DFT results

compound & symmetry & case & method & remark & result & lab value \\
\hline
Cs$_{2}$Pb$_{2}$Sn$_{2}$O$_{7}$ & P$\bar{3}$m1 & - & r2SCAN+rVV10 & - & net moment 0.00 μB/atom & - \\
NaBO$_{2}$ & P2$_{1}$/c & - & r2SCAN+rVV10 & - & bulk modulus 68 GPa & - \\
Al2BN3 & I-4m2 & - & PBEsol & without LO-TO splitting & top optical phonon 973 cm-1 & - \\
WN (10$\bar{1}$0) & P6$_{3}$mc & 5.0 Å thin film & PBEsol & doubtful & density of states within about 0.4 eV of the Fermi level 0.798 states/eV per atom & - \\
sudburyite (PdSb) & P6$_{3}$/mmc & (11$\bar{2}$0) slab, 8.2 Å thin film & PBEsol & - & work function 4.79 eV & - \\
LaYOs$_{4}$P$_{4}$ & Cmmm & - & r2SCAN & - & net moment 0.00 μB/atom & - \\
NaCaN & P4/nmm & - & r2SCAN & - & density 2.86 g/cm³; energy above competing phases 255 meV/atom; cohesive energy 2.97 eV/atom & - \\
RaThBr$_{6}$ & P$\bar{1}$ & - & r2SCAN+rVV10 & - & volume 32.6 Å³/atom & - \\
rhombohedral Al$_{4}$C$_{3}$ & - & - & PBEsol & without LO-TO splitting & top optical phonon 860 cm-1 & highest zone-centre phonon = 864 cm⁻¹ (the highest of six Raman-active modes, at room temperature, by Raman spectroscopy, on a powder) \\
TiGeO$_{4}$ (010) & Cmmm & 9.6 Å thin film & LDA & doubtful: it includes the strain energy of another functional's geometry & surface energy 1.42 J/m2 & - \\
CsLa$_{2}$Te$_{3}$ & P$\bar{3}$m1 & - & BEEF-vdW & - & volume 41.2 Å³/atom & - \\
Pd$_{2}$Si & P$\bar{6}$2m & - & LDA & - & volume 13.6 Å³/atom & volume = 13.94 Å³/atom (diffraction) \\
Ba$_{3}$MgAl$_{8}$ & P4/mmm & - & r2SCAN & - & net moment 0.09 μB/atom & - \\
TiCrP & P$\bar{6}$2m & - & PBE & - & density 5.66 g/cm³; energy above competing phases -154 meV/atom; cohesive energy 5.26 eV/atom; states at Fermi level 0.58 per eV per atom & - \\
Heusler HfPd2Al & Fm-3m & - & PBEsol & without LO-TO splitting & top optical phonon 241 cm-1 & - \\
Tl$_{2}$TeCl$_{6}$ & Fm$\bar{3}$m & - & PBEsol & - & calculated smallest direct gap 2.448 eV & - \\
Tl-1201 (TlSr$_{2}$CuO$_{5}$) & - & V$_{\mathrm{O}}^{0}$, O-rich & r2SCAN & - & defect formation energy -0.19 eV & - \\
CaB$_{6}$N$_{6}$Cl$_{2}$ & P3 & - & HSE06 & - & calculated least direct gap 4.83 eV & - \\
Cs2NaErCl6 & Fm-3m & - & r2SCAN+rVV10 & 4f moments left out & net moment 0.00 μB/atom & - \\
CaFe$_{2}$Co$_{2}$B$_{4}$ & P$\bar{4}$ & nonmagnetic calculation & r2SCAN & - & energy of formation -0.26 eV/atom & - \\
InGaS2 & P63mc & sheet, 1 layer & SevenNet-0+D3(BJ) (machine-learned potential) & - & cleavage energy 0.29 J/m2 & - \\
NaYb$_{2}$F$_{5}$ & Pbam & - & r2SCAN & - & density 7.49 g/cm³; energy above competing phases 66 meV/atom; cohesive energy 4.88 eV/atom & - \\
KAlTe2 & C2/c & - & HSEsol & - & calculated least direct gap 2.82 eV; calculated band gap with spin-orbit coupling 2.75 eV; density 3.82 g/cm³; energy above competing phases -71 meV/atom & - \\
Sc$_{3}$IF$_{8}$ & P4/mmm & - & r2SCAN, of the electrons alone, at long wavelengths & - & refractive index 1.597; birefringence 0.101 & - \\
Li$_{8}$Pb$_{5}$ & I4/mmm & - & PBE & - & volume 21.1 Å³/atom & - \\
W$_{2}$Si$_{3}$ & I4/mmm & cell parameters taken from W$_{2}$Al$_{3}$ & PBEsol & - & density of states within about 0.2 eV of the Fermi level 0.625 states/eV per atom; Drude plasma energy (mean over directions) 4.922 eV; Drude plasma energy (in the basal plane) 4.709 eV; Drude plasma energy (along c) 5.322 eV; resistivity times mean free path, ρλ (mean over directions) 10.45 10⁻¹⁶ Ω m²; resistivity times mean free path, ρλ (in the basal plane) 10.74 10⁻¹⁶ Ω m² & - \\
Nb$_{2}$B$_{5}$ & C2/m & - & PBE & - & calculated band gap 0.00 eV & Nb2B5 (hexagonal): band gap = 0 eV (a metal, no gap) \\
TiTaAl2 & I4/mmm & - & PET-OMAD-S (machine-learned potential) & - & shear modulus (Hill average) 71.70 GPa; Young's modulus (Hill average) 181.7 GPa; elastic constant C11 169.2 GPa; elastic constant C12 125.0 GPa; elastic constant C13 88.57 GPa; elastic constant C33 227.6 GPa & - \\
CdCl2 & R-3m & sheet, 5 layers & PBE+D3(BJ) & - & cleavage energy 0.20 J/m2 & - \\
InTi$_{2}$Cl$_{6}$ & C2/m & - & r2SCAN+U+rVV10 & - & volume 27.4 Å³/atom & - \\
EuGe2-type SrGe$_{2}$ & - & - & PET-OMAD-S (machine-learned potential) & - & elastic constant C44 39.49 GPa; Poisson's ratio (Hill average) 0.266; longitudinal speed of sound in a polycrystal 3.962 km/s; transverse speed of sound in a polycrystal 2.237 km/s; elastic Debye temperature 254.4 K & - \\
RbMn$_{2}$AsPo & I4mm & - & a study of an altermagnet's splitting in HSE06 (with r2SCAN's k-mesh correction) & from a coarse k-mesh & mean altermagnetic splitting in HSE06 0.274 eV & - \\